First-principles data

Crystal, Space group, System, Functional, Result, experiment
N4Ta3, "Pm-3m, No. 221", "wavelength: 633, thickness: 10", "PBEsol, from the optical spectrum", Drude plasma frequency 7.69 eV, -
lithium metagermanate, "C2/m, No. 12", -, r²SCAN, mass density 4.45 g/cc; formation energy with respect to competing phases -42 meV atom⁻¹; cohesive energy (E_coh) 4.73 eV atom⁻¹, "Li2GeO3 (orthorhombic, Cmc21): density 3.53 g/cm³"
CaGe, "Cmcm, No. 63", -, "r2SCAN, from the Fermi surface", average unscreened plasma frequency 2.98 eV, -
ilmenite-type magnesium metasilicate, -, -, r²SCAN, shear modulus μ 134 GPa; tensile modulus 333 GPa, "shear modulus 132 GPa (ilmenite structure, 298 K, isotropic average); MgSiO3 (phase not stated): Young's modulus 90 GPa (ceramic)"
AgCd2InSe4, Pmn21, -, HSE, computed smallest direct gap 1.29 eV, -
AuC4Rb, "P6/mmm, No. 191", -, r2SCAN+rVV10, total magnetic moment per atom 0.00 μB per atom, -
beta-titanium(III) chloride, "P63/mcm, No. 193", -, GGA-PBEsol, largest local spin magnetic moment μ_spin 0.000 μB, -
α-lithium metaaluminate, -, (11-20)-plane biaxial strain: -0.8%, r²SCAN, E_strained − E_unstrained 1.483 meV atom⁻¹; average in-plane stress (tensile positive) -3.106 GPa, -
Cd2HgSeTe2, I-4m2, -, r²SCAN, atomic volume 33.2 A^3/atom, -
CTaTi, "P3m1, No. 156", -, GGA-PBEsol, "bulk resistivity × MFP, basal plane 7.982 10⁻¹⁶ Ω m²; bulk resistivity × MFP, c direction 8.008 10⁻¹⁶ Ω m²", -
AlMnO6Sb2, "P1, No. 1", -, r²SCAN, computed band gap 0.81 eV, -
distrontium germanide, "Fm-3m, No. 225", -, r2SCAN+rVV10, E_form -0.64 eV atom⁻¹, -
C4Cl2Hg2N4Zn3, "C222, No. 21", -, HSE, computed smallest direct gap 4.59 eV, -
F11NaZnZr2, "C2/m, No. 12", -, "HSE06, on the structure from r2SCAN", electronic contribution to the relative permittivity at the HSE06 level 2.13, -
BiFeV, "F-43m, No. 216", -, PET-OMat-S (machine-learned potential), frequency of the lowest Γ-point optical mode (negative values denote imaginary frequencies) 180.7 cm⁻¹, -
layered LiO2Rh, -, -, GGA-PBEsol, computed lowest direct bandgap 1.399 eV, -
KLiSnN2, P-4m2, "Ga substituting for Sn, 1 in 6", GGA-PBEsol, net spin magnetic moment per cell 0.999 μB; largest local spin magnetic moment μ_spin 0.117 μB, -
chalcopyrite AgGaS2, I-42d, -, GGA-PBEsol, bulk modulus K 73 GPa, bulk modulus 60 GPa (chalcopyrite)
beta-Sn5Ti6, -, -, DFT-LDA, computed band gap 0.00 eV, "band gap 0 eV (a metal, no gap)"
lanthanum(III) chloride, "Pnma, No. 62", -, HSE, computed smallest direct gap 5.59 eV, "LaCl3 (P63/m): optical gap 6.53 eV (10 K, luminescence excitation spectrum)"
K3O8P2Sc, "P-3, No. 147", -, r2SCAN+rVV10, atomic volume 13.7 A^3/atom, "volume 13.99 Å³/atom (293 K, diffraction)"
Fe2HIr, "P-3m1, No. 164", -, r²SCAN, mass density 12.49 g/cc; cohesive energy (E_coh) 4.73 eV atom⁻¹; total DOS at the Fermi energy 0.329 per eV per atom, -
BiScO4, P2/c, -, HSE, computed band gap 2.58 eV, -
PtRuAgAl, F-43m, -, DFT-LDA, "near-Fermi-level density of states (DOS, window half-width ≈ 0.2 eV) 0.934 states/eV per atom; Fermi-surface average of v_F 3.320 10⁵ m/s", -